First-principles data

Sr2CuO3Cl (space group P4/nmm)
functional: r2SCAN+U+rVV10
maximum local magnetic moment: 0.78 Bohr magnetons
net magnetization: 0.00 T
energetic preference for ferromagnetism over the lowest-lying alternative ordering: -124 meV per magnetic atom

Ho8Cr7O28(SO4) (space group #23)
functional: r2SCAN+U
remark: 4f moments left out
maximum local magnetic moment: 1.44 Bohr magnetons
net magnetization: 0.15 T
energetic preference for ferromagnetism over the lowest-lying alternative ordering: 4 meV per magnetic atom

Ca3IrO6 (space group #148)
functional: r²SCAN
maximum local magnetic moment: 1.21 Bohr magnetons
net magnetization: 0.00 T
energetic preference for ferromagnetism over the lowest-lying alternative ordering: -23 meV per magnetic atom

La4SiO2 (space group #63)
functional: r²SCAN
remark: the magnetic order is undecided
maximum local magnetic moment: 0.10 Bohr magnetons
net magnetization: 0.00 T
absolute value of the spin polarization at E_F: 0.00 %

VNiC (space group P-1)
functional: r²SCAN
remark: the magnetic order is undecided
maximum local magnetic moment: 0.81 Bohr magnetons
net magnetization: 0.17 T
absolute value of the spin polarization at E_F: 35 %
energetic preference for ferromagnetism over the lowest-lying alternative ordering: 0.0 meV per magnetic atom

FeTi6SbO16 (space group #12)
functional: r2SCAN+U
maximum local magnetic moment: 4.02 Bohr magnetons
net magnetization: 0.00 T
energetic preference for ferromagnetism over the lowest-lying alternative ordering: -2 meV per magnetic atom

Gd7ZrTa8O32 (space group C2)
functional: r²SCAN
remark: the magnetic order is undecided
maximum local magnetic moment: 6.88 Bohr magnetons
net magnetization: 0.39 T
energetic preference for ferromagnetism over the lowest-lying alternative ordering: -1 meV per magnetic atom

SrNi2F6 (space group #162)
functional: r2SCAN+U
remark: the magnetic order is undecided
maximum local magnetic moment: 1.75 Bohr magnetons
net magnetization: 0.37 T
energetic preference for ferromagnetism over the lowest-lying alternative ordering: 0.0 meV per magnetic atom

Ca3LaMnBi5 (space group #38)
functional: r²SCAN
maximum local magnetic moment: 4.27 Bohr magnetons
net magnetization: 0.00 T
absolute value of the spin polarization at E_F: 2 %
energetic preference for ferromagnetism over the lowest-lying alternative ordering: -166 meV per magnetic atom

Mn3Ga4 (space group C2/m)
functional: r²SCAN
remark: the magnetic order is undecided
maximum local magnetic moment: 3.47 Bohr magnetons
net magnetization: 0.00 T
absolute value of the spin polarization at E_F: 0.00 %

Mg2MnPd6 (space group #136)
functional: r²SCAN
remark: the magnetic order is undecided
maximum local magnetic moment: 4.05 Bohr magnetons
net magnetization: 0.39 T
absolute value of the spin polarization at E_F: 7 %
energetic preference for ferromagnetism over the lowest-lying alternative ordering: 2 meV per magnetic atom

CoTe2O5 (space group #62)
functional: r2SCAN+U
maximum local magnetic moment: 2.60 Bohr magnetons
net magnetization: 0.00 T
energetic preference for ferromagnetism over the lowest-lying alternative ordering: -4 meV per magnetic atom

LaFe2CAs (space group Cmcm)
functional: r²SCAN
maximum local magnetic moment: 2.28 Bohr magnetons
net magnetization: 0.00 T
absolute value of the spin polarization at E_F: 0.00 %
energetic preference for ferromagnetism over the lowest-lying alternative ordering: -253 meV per magnetic atom

GaV2O4 (space group #109)
functional: r2SCAN+U
maximum local magnetic moment: 1.82 Bohr magnetons
net magnetization: 0.00 T

Sr3NiPtO6 (space group #167)
functional: r²SCAN
maximum local magnetic moment: 1.63 Bohr magnetons
net magnetization: 0.00 T
energetic preference for ferromagnetism over the lowest-lying alternative ordering: -2 meV per magnetic atom

CrAu5 (space group #164)
functional: r²SCAN
maximum local magnetic moment: 3.90 Bohr magnetons
net magnetization: 0.51 T
absolute value of the spin polarization at E_F: 24 %
energetic preference for ferromagnetism over the lowest-lying alternative ordering: 46.1 meV per magnetic atom

CaYNiF7 (space group #186)
functional: r2SCAN+U
remark: the magnetic order is undecided
maximum local magnetic moment: 1.75 Bohr magnetons
net magnetization: 0.14 T
energetic preference for ferromagnetism over the lowest-lying alternative ordering: 0.0 meV per magnetic atom

V3As2O9 (space group #100)
functional: r2SCAN+U
remark: the magnetic order is undecided
maximum local magnetic moment: 0.72 Bohr magnetons
net magnetization: 0.00 T
energetic preference for ferromagnetism over the lowest-lying alternative ordering: -2 meV per magnetic atom

CsRh3O6 (space group #12)
functional: r²SCAN
remark: the magnetic order is undecided
maximum local magnetic moment: 0.11 Bohr magnetons
net magnetization: 0.04 T
absolute value of the spin polarization at E_F: 49 %
energetic preference for ferromagnetism over the lowest-lying alternative ordering: 0.0 meV per magnetic atom

Cu2Sb-type manganese aluminum germanide (space group #129)
functional: r²SCAN
maximum local magnetic moment: 2.56 Bohr magnetons
net magnetization: 0.62 T
absolute value of the spin polarization at E_F: 45 %
energetic preference for ferromagnetism over the lowest-lying alternative ordering: 24.3 meV per magnetic atom
lab value: ordered moment 1.7 μB (Cu2Sb type, for Mn, M(I) site), saturation magnetisation 0.36 T

Gd3BiTi4O14 (space group #4)
functional: r2SCAN+U
remark: the magnetic order is undecided
maximum local magnetic moment: 6.89 Bohr magnetons
net magnetization: 0.31 T

Li2IrTeSe5 (space group #2)
functional: HSE
maximum local magnetic moment: 0.11 Bohr magnetons
net magnetization: 0.00 T

Fe2Co3Al (space group #65)
functional: r²SCAN
maximum local magnetic moment: 3.02 Bohr magnetons
net magnetization: 1.70 T
absolute value of the spin polarization at E_F: 97 %
energetic preference for ferromagnetism over the lowest-lying alternative ordering: 178 meV per magnetic atom

FeSiN2 (space group #33)
functional: r²SCAN
maximum local magnetic moment: 3.09 Bohr magnetons
net magnetization: 0.00 T
energetic preference for ferromagnetism over the lowest-lying alternative ordering: -73 meV per magnetic atom

Rb(O2)3 (space group #15)
functional: r²SCAN
maximum local magnetic moment: 0.54 Bohr magnetons
net magnetization: 0.00 T
energetic preference for ferromagnetism over the lowest-lying alternative ordering: -5 meV per magnetic atom

CrMn4SiB2 (space group I4/mcm)
functional: r²SCAN
maximum local magnetic moment: 2.43 Bohr magnetons
net magnetization: 1.26 T
absolute value of the spin polarization at E_F: 33 %
energetic preference for ferromagnetism over the lowest-lying alternative ordering: 59 meV per magnetic atom
lab value: CrMn4SiB2 (alloy, I4/mcm): saturation moment per atom 0.641 μB (5 K, SQUID magnetometry at 7 T)

Cr3MnSi4 (space group #146)
functional: r²SCAN
maximum local magnetic moment: 2.06 Bohr magnetons
net magnetization: 0.71 T
absolute value of the spin polarization at E_F: 26 %
energetic preference for ferromagnetism over the lowest-lying alternative ordering: 12 meV per magnetic atom

EuZr3C2N2 (space group #166)
functional: r²SCAN
remark: the magnetic order is undecided
maximum local magnetic moment: 6.41 Bohr magnetons
net magnetization: 0.00 T
absolute value of the spin polarization at E_F: 0.00 %
energetic preference for ferromagnetism over the lowest-lying alternative ordering: -3 meV per magnetic atom

PrCoGe2 (space group #63)
functional: r²SCAN
remark: 4f moments left out
maximum local magnetic moment: 0.86 Bohr magnetons
net magnetization: 0.00 T
absolute value of the spin polarization at E_F: 0.00 %
energetic preference for ferromagnetism over the lowest-lying alternative ordering: -12 meV per magnetic atom

Ti3V2Ge3 (space group #193)
functional: r²SCAN
maximum local magnetic moment: 1.10 Bohr magnetons
net magnetization: 0.00 T
absolute value of the spin polarization at E_F: 0.00 %
energetic preference for ferromagnetism over the lowest-lying alternative ordering: -51 meV per magnetic atom

Mn4Ni3As4 (space group #215)
functional: r²SCAN
maximum local magnetic moment: 3.91 Bohr magnetons
net magnetization: 1.11 T
absolute value of the spin polarization at E_F: 68 %
energetic preference for ferromagnetism over the lowest-lying alternative ordering: 55 meV per magnetic atom

MnGaSi (space group P4/mmm)
functional: r²SCAN
remark: the magnetic order is undecided
maximum local magnetic moment: 3.53 Bohr magnetons
net magnetization: 0.24 T
absolute value of the spin polarization at E_F: 9 %
energetic preference for ferromagnetism over the lowest-lying alternative ordering: 0.0 meV per magnetic atom